Calculations on a Co(0001) coating on Ga$_{2}$O$_{3}$(0001) (corundum structure) with r²SCAN+rVV10 (remark: this method failed a lab check: a work of adhesion's change between two substrates) yield a work of separation W$_{sep}$ of 1.39 J m⁻², a W$_{ad}$ (capped at 2γ_metal) of 1.39 J m⁻² and a contact angle of 117 deg.
With DFT-PBEsol, we obtain for V$_{2}$Co$_{3}$Ni (space group No. 65) an incompressibility of 259 GPa.
With r²SCAN+rVV10, we obtain for KNa$_{2}$SbBr$_{6}$ (space group No. 146) a distance between the nearest antimony and bromine atoms of 2.78 Å, a distance between the nearest sodium and bromine atoms of 2.89 Å and a distance between the nearest potassium and bromine atoms of 3.17 Å.
Experiment gives Ca3Ga2Ge3O12 (Ia-3d) a refractive index of 1.814 (powder, at 589 nm, grain immersion). With an independent-particle absorption spectrum (r²SCAN, shifted to HSE06's gap), we obtain for Ca3Ga2Ge3O12 (space group Ia-3d) an optical birefringence at λ = 589 nm (provided ħω is below the direct bandgap) of 0.000, a refractive index at 589 nm (for photon energies below the direct gap) of 1.84, a calculated absorption onset offset E$_{onset}$ − E$_{g}$ of 0.14 eV, a birefringence at a wavelength of 589 nm of 0.000 and a real part of the complex refractive index at 589 nm of 1.84.
With r²SCAN+rVV10 with HSE06 band edges, we obtain for the molybdenum vacancy in WMoSe$_{4}$ (space group No. 187) an E(0/+) - E$_{VBM}$ of 0.04 eV, an E$_{CBM}$ - E(0/+) of 1.38 eV, an E(-/0) - E$_{VBM}$ of 0.41 eV, an E$_{CBM}$ - E(-/0) of 1.01 eV, an E(2-/-) - E$_{VBM}$ of 1.00 eV and an E$_{CBM}$ - E(2-/-) of 0.42 eV.
With DFT-HSE06, we obtain for aluminum on the yttrium site neighboring germanium on the yttrium site in cubic yttrium oxide (space group No. 206) a net spin magnetic moment m$_{s}$ at defect charge +2 of 1 Bohr magnetons.
Calculations on BaPtS$_{2}$ (space group No. 63) with HSE06 with spin–orbit coupling yield a S (undoped, τ ∝ 1/DOS, 600 K) of -639 uV/K and a S (undoped, τ ∝ 1/DOS, 900 K) of -344 uV/K.
Calculations on TlGdMnSe3 (space group Cmcm) with r²SCAN+rVV10 yield a principal component of the electric field gradient at the manganese site of -3.41 ×10²¹ V/m², a η$_{Q}$(Mn) of 0.17, a Mn NQCC (absolute value) of 27.2 MHz and a highest NQR transition frequency for Mn of 8.11 MHz.
Calculations on Si on Ga's site in monoclinic GaAlO3 (space group C2/m) (in the growth that favours it most) with r²SCAN with HSE06 band edges yield a formation energy in the +1 charge state with the Fermi level at the valence band maximum of -3.02 eV and a formation energy in the 0 charge state with the Fermi level at the valence band maximum of 2.06 eV.
Calculations on GaBr2 (space group C2/m) (at 3 GPa) with evGW0@PBEsol yield a calculated energy band gap of 4.23 eV.
With DFT-r2SCAN, we obtain for Na$_{2}$IrAgH$_{6}$ (space group No. 164) a calculated energy band gap of 2.55 eV.
With r²SCAN with spin–orbit coupling, we obtain for CH$_{7}$NO (space group No. 61) a valence-band spin splitting of 0.00 meV, a linear spin-splitting coefficient for holes of 0.00 eV Å, a conduction-band spin splitting of 0.00 meV and a conduction-band spin-splitting constant α of 0.00 eV Å.